Calculated properties

Task: estimate the HSE result for Cu₆FeTiSe₈ (P-42m, #111).
Answer: calculated band-gap energy 0.0 eV

Task: estimate the r2SCAN+rVV10 result for Zr₂SbSe₂ (R-3m, #166).
Answer: EFG tensor eigenvalue Vzz for Zr 0.32 ×10²¹ V/m², EFG asymmetry (Zr) 0.00, Zr quadrupolar coupling constant CQ (absolute value) 1.35 MHz, max. NQR freq. (Zr) 0.404 MHz, EFG tensor eigenvalue Vzz for Sb -6.20 ×10²¹ V/m² and EFG asymmetry (Sb) 0.00

Q: What does r²SCAN give for Sr5Au5Zn2 (C2/m)?
A: The lightness in the CIE L*a*b* color space is 78, the CIELAB a* is 3, the b* coordinate in CIELAB colour space is 1 and the C*ab is 3.

Task: estimate the HSE result for SrAg₂Al₃ (P6/mmm, #191) (on the lattice of SrPd2Al3).
Answer: mean density of states in a window of roughly ±0.2 eV centred on EF 0.255 states/eV per atom

Q: What does r2SCAN+rVV10 give for Ge3SiTe4 (Pmn21)?
A: The EFG tensor eigenvalue Vzz for Si is -1.42 ×10²¹ V/m² and the EFG asymmetry (Si) is 0.56.

Task: estimate the r²SCAN result for Rb₂Ag(CO₃)₂ (C2/m, #12).
Answer: EFG tensor eigenvalue Vzz for Rb 2.66 ×10²¹ V/m², EFG asymmetry (Rb) 0.93, Rb quadrupolar coupling constant CQ (absolute value) 8.60 MHz, max. NQR freq. (Rb) 4.88 MHz, EFG tensor eigenvalue Vzz for Ag 7.48 ×10²¹ V/m² and EFG asymmetry (Ag) 0.27

Task: estimate the r²SCAN result for aragonite-type neodymium borate.
Answer: bulk elastic modulus 124 GPa

Q: What does r2SCAN with HSE06 band edges give for an iron-for-zinc substitution (FeZn) in LaZnSbO (P4/nmm, #129) (in the growth that favours it most)?
A: The defect formation enthalpy with the Fermi energy at midgap is 0.47 eV.

Task: estimate the HSE result for the oxygen self-interstitial (Oᵢ) in B4 zinc(II) oxide (remark: further charges may be stable).
Answer: charge-state transition level (+/0) referenced to the VBM 0.60 eV and charge-state transition level (+/0) under the CBM 1.93 eV

Task: estimate the OFR2 result for MoGaB₄ (P6/mmm, #191) (remark: doubtful: it relaxed to a cell whose proportions differ from the given one's by over 8%).
Answer: E_f 0.0 eV per atom

Task: estimate the r2SCAN + spin-orbit coupling result for mobile electrons in Ag₃P₁₁ (Cm, #8) (remark: The undoped crystal's own electrons and holes change the coefficient by 10 μV/K or more up to 10¹⁸ per cm³ at 900 K, and the second set's often at heavier doping and lower temperature too. Those values hang on the gap, and on giving electrons and holes the same relaxation time. r2SCAN usually makes a gap too narrow. HSE06 gives these bands a gap of 1.44 eV).
Answer: (PF/τ)_max (300 K) 14 ×10¹⁰ W/(m K² s), (PF/τ)_max (600 K) 29 ×10¹⁰ W/(m K² s) and (PF/τ)_max (900 K) 39 ×10¹⁰ W/(m K² s)

Q: What does r2SCAN+rVV10+SOC give for NbPtSi (Pnma, #62)?
A: The volume per atom is 15 Å3/atom.
When it is measured, the volume is 15.00 Å³/atom (diffraction).

Task: estimate the r2SCAN+rVV10 result for Pb₂Bi₂S₅ (P-3m1, #164).
Answer: E_above_hull 23 meV atom⁻¹, cohesive energy per atom 3.49 eV per atom, density ρ 7.00 g cm⁻³ and E_form (SOC) -0.407 eV per atom
In the lab, Pb2Bi2S5 (cosalite, Pnma) shows a density of 7.12 g/cm³ (calculated from unit cell, X-ray).

Q: What does DFT-LDA give for NiRu₃ (C2/m, #12) (remark: doubtful: it includes the strain energy of another functional's geometry)?
A: The E_f is 0.2 eV per atom.

Task: estimate the HSE result for Zn substituting for Ga (site 1 of 5) in InGa5PSb5 (P3m1) (1 in 20) (remark: doubtful).
Answer: total magnetic moment per cell 0.000 Bohr magnetons and largest atomic spin magnetic moment 0.000 Bohr magnetons

Task: estimate the HSE result for MgHgTe₂ (I-42d, #122) (temperature: 300).
Answer: phonon thermal conductivity in the direction of highest conductivity at 300 K from HSE06 Boltzmann transport calculations 1.21 W/m-K, isotopically pure mean κL at 300 K (HSE06, BTE) 1.21 W/m-K, fractional four-phonon scattering rate Γ4/Γ_tot of heat-carrying phonons at 300 K from the HSE06 Boltzmann transport equation (BTE) 25.7 %, Λ50 at 300 K (phonon BTE, HSE06) 94.2 nm, HSE06 lattice thermal conductivity in the a direction at 300 K from the phonon BTE 1.21 W/m-K and bb component of the lattice thermal conductivity tensor at 300 K (BTE with HSE06 force constants) 1.21 W/m-K

Task: estimate the r²SCAN result for MnFeRu₂ (Imm2, #44).
Answer: electronic density of states at the Fermi level N(EF) 0.81 per eV per atom

Task: estimate the r²SCAN result for CaZn6Al (P4/mmm).
Answer: lightness in the CIE L*a*b* color space 86, CIELAB a* 7, b* coordinate in CIELAB colour space 3 and C*ab 7

Q: What does r2SCAN+rVV10 give for La₈SiP₃Cl₄ (R-3m, #166)?
A: The La-5d N(EF) per eV per La atom is 0.76, the La-4f N(EF) per eV per La atom is 0.13, the Si-3p N(EF) per eV per Si atom is 0.10, the P-3p N(EF) per eV per P atom is 0.047 and the Cl-3p N(EF) per eV per Cl atom is 0.045.

Task: estimate the r²SCAN result for LiEu₄B₃N₆ (Im-3m, #229).
Answer: bulk elastic modulus 82 GPa

Q: What does r²SCAN give for ZnNbF₆ (P-1, #2)?
A: The stiffness matrix element C24 is 16.1 GPa, the stiffness matrix element C25 is 3.5 GPa, the stiffness matrix element C26 is 2.2 GPa, the stiffness matrix element C34 is -1.3 GPa, the stiffness matrix element C35 is -2.7 GPa and the stiffness matrix element C36 is 0.5 GPa.

Q: What does r²SCAN give for In₂₄RhSi₂₃O₇₂ (C2, #5) (remark: the magnetic order is undecided)?
A: The maximum atomic magnetic moment μ_max is 0.51 Bohr magnetons and the μ0M is 0.01 T.

Q: What does r2SCAN+rVV10 give for glassy Al₀.₃₉Zn₀.₃₅In₀.₂₆O₁.₃₂ (remark: a learned potential made the glass)?
A: The optical dielectric constant is 3.66 and the total static dielectric constant is 12.5.

Task: estimate the HSE result for ScCdGa (P-6m2).
Answer: calculated band-gap energy 0.0 eV